CoPt (C2/m)
functional: r2SCAN
⟨V_Bader⟩(Co): 10.1 Å³
⟨V_Bader⟩(Pt): 16.4 Å³

L21 NbCo2Al
functional: PBEsol
E_f: -0.44 eV atom⁻¹

Y2IrAl4Ge2 (I4/mmm)
functional: r2SCAN
electronic density of states at the Fermi level N(E_F): 0.21 per eV per atom

PbTe3 (Im-3m)
functional: r²SCAN+rVV10
⟨V_Bader⟩(Pb): 27.6 Å³
⟨V_Bader⟩(Te): 35.0 Å³

Sc2(CN2)3 (R-3c), O_N, in equilibrium with the phases into which the crystal would decompose
functional: r²SCAN with HSE06 band edges
E_f(q = +1, E_F = E_VBM): -0.41 eV
E_f(q = 0, E_F = E_VBM): 3.03 eV
E_f(q = -1, E_F = E_VBM): 5.88 eV

GdScO3 (R-3c)
functional: r²SCAN shifted to the HSE06 gap
real part of the refractive index at 589 nm with the electric field perpendicular to c: 2.13
RI at 589 nm (along c): 2.03
observed: GdScO3 (Pnma): refractive index = 2.17 (film, ellipsometry at 400 nm)

Ac2Sn2O7 (Fd-3m)
functional: r2SCAN
pressure derivative of the band gap: 55.2 meV/GPa
calculated band gap volume deformation potential: -9.01 eV
calculated dE_g^dir/d ln V: -9.01 eV
modulus of hydrostatic compression: 163 GPa

CaFe2Sb2(PO4)6(0001) surface (R-3), Fe termination above 3 O, from the bulk band edges
functional: HSE06
surface ionisation energy: 9.31 eV

Fe6CoSi (P4/mmm)
functional: r2SCAN
G-modulus: 87.9 GPa
modulus of elasticity in tension: 227 GPa
negative ratio of transverse to axial strain: 0.29
density ρ: 7.68 g/cm^3
modulus of hydrostatic compression: 182 GPa
Ranganathan–Ostoja-Starzewski anisotropy index: 1.2

CaAg3Si2 (Cmmm)
functional: HSEsol+SOC
average volume per atom: 18.3 Å³/atom

CuAuSe2S2 (P2_1/m)
functional: r2SCAN
m_e* (4° from [001]): 0.14 m_e
electron effective mass m* along a direction tilted 4° from the reciprocal axis a*: 0.67 m_e
b-axis electron effective mass: 2.0 m_e

OsO4 (I-42m), at 4 GPa
functional: DD-r²SCANH
calculated band-gap energy: 5.64 eV

film of Ag2F(01-11) [P-3m1] on YBO3(100) [Cmcm]
functional: r²SCAN+rVV10
shortest interatomic distance across the interface: 2.17 Å
interface dipole (ID): 0.735 eV

Sr3MgOs2O9 (P-3m1)
functional: r2SCAN
electron density-of-states effective mass: 5.1 m_e
conduction-band effective DOS at 300 K: 2.9e+20 per cm³
CB1–CB2 separation within the CBM spin channel: 0.19 eV
effective hole mass: 2.3 m_e
hole density-of-states effective mass: 8.6 m_e
valence-band effective DOS at 300 K: 6.3e+20 per cm³

Hf2NiAsP (P6_3/mmc)
functional: r2SCAN
remark: metallic, and in good metals electrons carry most of the heat
Pugh's ratio B/G: 2.04
longitudinal sound velocity: 5.07 km s⁻¹
transverse speed of sound: 2.76 km s⁻¹
mean sound speed: 3.08 km s⁻¹
θ_Debye: 361 K
κ_min: 0.92 W/m-K

AgCoF4 (P2_1/c)
functional: r²SCAN+U
Ag 4d orbital occupancy per atom: 9.8
occupied Ag 4d band centre relative to the VBM: -1.10 eV
Co 3d orbital occupancy per atom: 6.7
occupied Co 3d band centre relative to the VBM: -5.65 eV
F 2p orbital occupancy per atom: 5.7
occupied F 2p band centre relative to the VBM: -4.24 eV

amorphous tin-oxygen (33.3 at.% Sn and 66.7 at.% O), As_Sn
functional: HSE06
remark: this method missed its lab check; a learned potential made the glass
standard deviation of the vertical 0 → +1 trap level above the valence band edge, taken over sites: 0.26 eV
standard deviation of the vertical -1 → 0 trap level above the valence band edge, taken over sites: 0.38 eV

Ca3Cu4Si4 (Immm)
functional: r2SCAN
average interband contribution to Im(ε) in the 800–2500 nm range: 21

TiGa2, (001)-cut slab, about 12 Å thick, with Al for the outermost Ga
functional: r2SCAN
WF: 4.20 eV

ZnCdSe2 (R3m), 2 + 2 superlattice
functional: PBEsol
density ρ: 5.521 g/cm^3
avg. NN distance r_NN: 2.507 Å
a-axis length: 4.133 Å
lattice parameter c: 40.95 Å
average distance from Zn to its 4 nearest neighbors: 2.483 Å
average distance from Cd to its 4 nearest neighbors: 2.604 Å

clinopyroxene-type LiVO3
functional: DD-RSH-CAM
calculated band-gap energy: 6.52 eV
observed: band gap = 3.1 eV (powder, 295 K, diffuse reflectance)

Sr3B2S6 (C2/c)
functional: r2SCAN
remark: without LO-TO splitting
top zone-centre optical mode: 878 cm-1

PdAm(IO3)4 (P1)
functional: r2SCAN
distance between the nearest iodine and oxygen atoms: 1.81 Å
distance between the nearest palladium and oxygen atoms: 2.08 Å
distance between the nearest americium and oxygen atoms: 2.44 Å

rhombohedral BiFeO3 (R3c), -0.5% uniaxial strain along [0001]
functional: HSE06
average volume per atom: 12.5 Å³/atom
observed: unstrained BiFeO3 (R3c): volume = 12.36 Å³/atom (296 K, diffraction)